Calculated properties

Task: estimate the r²SCAN+rVV10 result for the (112) face of Cd3Na (space group Fm-3m, no. 225).
Answer: work function Φ 3.20 eV

Q: What does r²SCAN+D3(BJ) give for BiGaSr2O6 (space group C2/m, no. 12) (in the Sr2AuBiO6 lattice)?
A: The calculated band gap is 0.88 eV.

Task: estimate the r²SCAN+rVV10 result for PuFeRbSe3 (space group P21/m, no. 11).
Answer: energy above the convex hull 41 meV per atom, cohesive energy per atom 4.25 eV per atom, density 5.75 g/cm³ and formation energy with SOC -1.313 eV per atom

Q: What does r²SCAN give for AlHoF6 (space group Fm-3m, no. 225)?
A: The formation enthalpy is -4.16 eV per atom.

Task: estimate the HSE06 with spin–orbit coupling result for electrons in Sn3GeO5 (space group P21).
Answer: peak τ-scaled power factor σS²/τ at 300 K 8.1 ×10¹⁰ W/(m K² s), peak τ-scaled power factor σS²/τ at 600 K 24 ×10¹⁰ W/(m K² s) and peak τ-scaled power factor σS²/τ at 900 K 41 ×10¹⁰ W/(m K² s)

Measurements on TiSrO3 (Pm-3m) find a formation enthalpy of -1680.7 kJ/mol (298 K).
Task: estimate the MACE-MPA-0 (machine-learned potential) result for TiSrO3 (space group R-3c, no. 167).
Answer: formation enthalpy -3.30 eV per atom

Q: What does HSE06 with spin–orbit coupling give for p-type transport in CuBa2O2F (space group R-3m, no. 166) (remark: The holes are so heavy that they may hop rather than move in bands, which the calculation assumes)?
A: The Seebeck coefficient S at T = 900 K and doping concentration 1e+18 cm⁻³ is 899 uV/K, the Seebeck coefficient S at T = 900 K and doping concentration 1e+19 cm⁻³ is 700 uV/K, the Seebeck coefficient S at T = 900 K and doping concentration 1e+20 cm⁻³ is 502 uV/K and the Seebeck coefficient S at T = 900 K and doping concentration 1e+21 cm⁻³ is 302 uV/K.

Task: estimate the r²SCAN result for Cu4NiMg5 (space group P4/mmm, no. 123).
Answer: imaginary dielectric function ε2 (interband only) at 3 eV 6.1 and imaginary dielectric function ε2 (interband only) at 5 eV 3.4

Experimentally, BiInS3 (Pnma) has a band gap of 1.3 eV (film, 500 nm, optical absorption).
Task: estimate the HSE06 result for BiInS3 (space group Pnma).
Answer: calculated direct gap Eg^dir 2.36 eV and calculated band gap with SOC 1.96 eV

Q: What does N12-SX give for TlMgAs (space group P4/nmm, no. 129) (in the MgTlSb lattice)?
A: The calculated smallest direct gap is 0.216 eV.

Q: What does r²SCAN give for Cu2Ba3Ge4 (space group C2/m, no. 12)?
A: The wavelength of the reflectance dip is 500 nm and the reflectance at the dip minimum is 35 %.

Q: What does EAM (force field) give for the (100) face of Cu9Ag (space group Cmmm, no. 65) (thickness t = 5.5 Å)?
A: The surface energy σ is 1.26 J/m².